InGaAl2N4 [P-42m]; HSE06; theoretical band gap Eg: 3.13 eV
HgP [R-3m]; r²SCANh; theoretical band gap Eg: 0.65 eV
KCa2Ta3O10 [P4/mmm]; HSE06; theoretical band gap Eg: 3.70 eV
silver hexafluorotantalate (AgTaF6) [R-3m]; evGW@r²SCAN; theoretical band gap Eg: 8.48 eV
hcp elemental tin, (11-20) face, 6.7 Å slab; r2SCAN; theoretical band gap Eg: 0.00 eV; vs observed: bulk Sn (Fd-3m): band gap = 0 eV (at an unstated temperature)
SrPuGeO5 [C2/c]; HSE06; theoretical band gap Eg: 3.08 eV
Li2MnSnCl8 [P2/m]; r²SCAN+U+rVV10; theoretical band gap Eg: 1.89 eV
Rb3CoH6 [Fm-3m], +2.4% (111) biaxial strain; HSE06; theoretical band gap Eg: 4.39 eV
AgGa4 [Imma]; r2SCAN; theoretical band gap Eg: 0.00 eV
La3MnFeS7 [P63]; HSE06; theoretical band gap Eg: 2.32 eV
K3Ta3O6(BO3)2 [P-62m]; HSE06; theoretical band gap Eg: 4.23 eV; vs observed: band gap = 4.2 eV (powder)
ordered AgBTe1.5Se0.5 [C2]; HSE06; theoretical band gap Eg: 1.83 eV
Cu2ZnY2S5 [Cm]; r2SCAN; theoretical band gap Eg: 1.46 eV
Au2SiS3 [Cc]; evGW@r²SCAN; theoretical band gap Eg: 2.52 eV
In3VO7 [Cmcm]; G0W0 with spin-orbit coupling; theoretical band gap Eg: 2.74 eV
ytterbium hexaboride (YbB6) [Pm-3m]; BLYP; theoretical band gap Eg: 0.00 eV; vs observed: band gap = 0.3 eV (approximate, between B 2p valence and Yb 5d conduction states)
tantalum digermanide (TaGe2) [Pnma], ε = +1.5% along [100], all other strain components zero; r2SCAN; theoretical band gap Eg: 0.00 eV; vs observed: unstrained TaGe2 (C40, P6222): band gap = 0 eV (a metal, no gap)
SrCu2O2 [I41/amd], r²SCAN-relaxed geometry; B3LYP; theoretical band gap Eg: 3.69 eV; vs observed: band gap = 3.3 eV (tetragonal, direct)
TlAuI2 [C2/m], ε = +1% along [001], all other strain components zero; PBEsol; theoretical band gap Eg: 1.46 eV
Li2Pd4HgPb [R-3m]; HSE06; theoretical band gap Eg: 0.00 eV
Sr13Mn8O30 [P-1]; HSE06; theoretical band gap Eg: 1.44 eV
C2CdN2Se2 [P21/c]; rVV10; theoretical band gap Eg: 2.25 eV
ordered SrMgSi0.25Ge0.75 [Pm]; HSE06; theoretical band gap Eg: 0.37 eV
In2SnSe3 [P21/m]; r²SCAN+rVV10; theoretical band gap Eg: 0.55 eV